DFT results

Fe$_{4}$SbAs$_{3}$S$_{4}$ (P1) was studied in DFT-r2SCAN (remark: doubtful: it includes the strain energy of another functional's geometry), where its formation energy per atom equals -0.3 eV atom⁻¹. Neutral B$_{\mathrm{i}}$ in alpha-W (32-atom cell, from the pure elements) was studied in DFT-PBE, where its ΔE$_{f}$ equals 2.2 eV. the Zr-Cu-Al compound Zr$_{6}$Cu$_{16}$Al$_{7}$ (Fm$\bar{3}$m) was studied in DFT-r2SCAN, where its ρ equals 6.97 g/cc, its ΔE vs. competing phases equals -35 meV/atom, its cohesive energy of the solid equals 4.58 eV atom⁻¹ and its N(E$_{F}$) equals 0.39 per eV per atom. ordered AlSb$_{0.5}$P$_{0.5}$ (P$\bar{4}$m2) was studied in DFT-PBEsol, where its Voigt–Reuss–Hill shear modulus equals 36.05 GPa, its aggregate Young's modulus Y (VRH) equals 91.81 GPa, its highest Γ-point phonon frequency of the simulation cell equals 384.6 cm⁻¹, its mixing enthalpy with respect to F$\bar{4}$3m AlSb and F$\bar{4}$3m AlP equals 68.67 meV/atom, its Poisson's ratio ν$_{H}$ in the Hill approximation equals 0.273 and its longitudinal wave velocity of the polycrystalline aggregate equals 5.738 km s⁻¹. InGa$_{3}$Al$_{2}$N$_{6}$ (indium gallium aluminum nitride) (P$\bar{4}$m2) was studied in PET-OMat-S (machine-learned potential), where its lowest optical-branch frequency at the BZ center (negative for an imaginary mode) equals 92.66 cm⁻¹. Li$_{4}$NbSe$_{2}$Cl$_{3}$ (R3m) was studied in DFT-r2SCAN, where its minimum vertical gap E$_{g}$,dir of the model's initial r²SCAN bands equals 1.56 eV. PbMo$_{2}$O$_{7}$ (lead molybdenum oxide) (Cmc2$_{1}$) was studied in DFT-r2SCAN, where its total magnetic moment per atom equals 0.0 μB per atom. the W-Pt compound WPt (P4/mmm) was studied in DFT-PBE, where its ρ equals 20.19 g/cc, its ΔE vs. competing phases equals 87 meV/atom, its cohesive energy of the solid equals 7.14 eV atom⁻¹ and its N(E$_{F}$) equals 0.73 per eV per atom. An isolated sheet of ReAg$_{2}$Cl$_{6}$ (rhenium silver chloride) (R$\bar{3}$) (1 layer) was studied in DFT (LDA), where its max. atomic spin moment m$_{s}$ equals 2.027 μB. Li$_{8}$Se$_{3}$O (Pm$\bar{3}$m) was studied in RPBE (remark: doubtful), where its hole conductivity effective mass (directional harmonic mean) equals 0.890 mₑ. Experimentally, Bi2O3 (bismite, P21/c) has a density of 9.37 g/cm³. Experimentally, Bi2O3 (monoclinic, P21/c) has a cohesive energy of 3.573 eV per atom (0 K). Within r2SCAN+rVV10, Bi$_{2}$O$_{3}$ (bismuth oxide) (C2/m) is found to have a ρ of 8.59 g/cc and a cohesive energy of the solid of 4.02 eV atom⁻¹. When CrN (B1, Fm-3m) is measured, the density is 6.1 g/cm³ (X-ray density). When CrN (rock-salt, Fm-3m) is measured, the cohesive energy is 5.15 eV per atom. CrN (P42/mmc) was studied in DFT-r2SCAN, where its ρ equals 5.09 g/cc, its ΔE vs. competing phases equals 671 meV/atom, its cohesive energy of the solid equals 4.33 eV atom⁻¹ and its N(E$_{F}$) equals 0.93 per eV per atom. CsBaMoF$_{6}$ (cesium barium molybdenum fluoride) (F$\bar{4}$3m) was studied in r2SCAN+U, where its ρ equals 4.02 g/cc. Within PBEsol0, GaBAs2 (P-4m2) (+2% biaxial strain in the (001) plane) is found to have a calculated bandgap of 1.8 eV. NaLiSiF$_{6}$ (F$\bar{4}$3m) was studied in DFT-PBE, where its total magnetic moment per atom equals 0.0 μB per atom. Within r2SCAN+U, FeF$_{5}$ (iron fluoride) (I4/m) is found to have a largest atom-resolved magnetic moment of 2.75 μB, a saturation magnetic polarisation J$_{s}$ of 0.55 T, a spin polarization ratio at the Fermi energy (absolute value) of 90 % and a magnetic energy difference ΔE = E$_{other}$ − E$_{FM}$ (lowest-energy other order) of 4.9 meV per magnetic atom. Nb$_{2}$RuB$_{2}$ (niobium ruthenium boride) (P4/mnc) was studied in DFT-r2SCAN, where its ρ equals 8.64 g/cc, its ΔE vs. competing phases equals 33 meV/atom, its cohesive energy of the solid equals 7.00 eV atom⁻¹ and its N(E$_{F}$) equals 0.54 per eV per atom. Measurements on NbO (Pm-3m) find a = 4.21 Å (vacancy-ordered rocksalt (Nb3O3)) and a density of 7.3 g/cm³ (cubic, theoretical density). Within DFT-PBEsol, NbO (Pm-3m) is found to have a unit-cell parameter a of 4.189 Å, a ρ of 7.381 g/cc and an average nearest-neighbor distance of 2.094 Å. Within MACE-MPA-0 (machine-learned potential), CuMn$_{4}$FeS$_{8}$ (copper manganese iron sulfide) (F$\bar{4}$3m) is found to have a formation energy per atom of -0.5 eV atom⁻¹. Within DFT-PBEsol, Nb$_{2}$CN (P$\bar{6}$m2) is found to have a formation energy per atom of -0.9 eV atom⁻¹. When SrO (Fm-3m) is measured, the volume is 14.99 Å³/atom (diffraction). Within DFT-PBE, rock salt SrO is found to have a cell volume per atom of 18 Å3/atom. PbNb2CF2 (P-3m1) was studied in DFT-PBEsol, where its ρ equals 7.63 g/cc and its N(E$_{F}$) equals 0.32 per eV per atom. Within DFT-r2SCAN, the Rb-Au-Tl compound Rb$_{2}$Au$_{3}$Tl (Pmma) is found to have a bandwidth of hyperbolic dispersion of 0.00 eV, a C*$_{ab}$ of 3, a L* of 78, an a* of 0.00, a b* of 3 and a lowest principal plasma energy of 1.47 eV. Li3N (R3m) was studied in DFT-HSE06, where its calculated lowest direct bandgap equals 3.48 eV. ordered LiI$_{0.75}$Cl$_{0.25}$ (Pm$\bar{3}$m) was studied in DFT-r2SCAN, where its m$_{e}$* equals 0.40 mₑ. Within r2SCAN+U, BaCo$_{3}$O$_{4}$ (barium cobalt oxide) (Pmm2) is found to have a total magnetic moment per atom of 0.0 μB per atom. When PbCu2O2 (C2/c) is measured, the band gap is 1.7 eV (powder, optical measurement). PbCu2O2 (C2/c) was studied in DFT-PBE, where its calculated lowest direct bandgap equals 0.82 eV. In experiments on unstrained CaCN2 (F5_1 type, R-3m), a = 3.68, c = 14.88 Å. In experiments on unstrained CaCN2 (hexagonal, R-3m), the density is 2.29 g/cm³ (298 K). Within DFT-r2SCAN, CaCN$_{2}$ (R$\bar{3}$m) (-0.8% biaxial strain in the (0001) plane) is found to have a unit-cell parameter a of 3.659 Å, a cell length c of 14.89 Å, a ρ of 2.311 g/cc, an average nearest-neighbor distance of 1.536 Å, a shortest Ca–neighbor distance in the first coordination shell of 2.456 Å and a distance from calcium to the furthest atom in its first coordination sphere of 2.456 Å. An isolated sheet of PbSnO$_{2}$ (lead tin oxide) (Imma) (2 layers) was studied in DFT (LDA), where its cleavage energy equals 0.4 J/m2. Ti(PO$_{4}$)Cl (P4/nmm) was studied in r2SCAN+rVV10, where its bulk modulus B$_{0}$ equals 47 GPa. TiAg3 (I4/mmm) was studied in DFT-PBE, where its electronic density of states near the Fermi level (within about 0.2 eV) equals 0.954 states/eV per atom, its mean magnitude of the group velocity on the Fermi surface equals 2.629 10⁵ m/s, its max. atomic spin moment m$_{s}$ equals 0.001 μB and its spin polarisation of the electronic states near the Fermi level equals 14.03 %. Within AM05, rhombohedral LiNbO$_{3}$ (R3c) (at 16 GPa) is found to have a m$_{e}$* of 1.06 mₑ.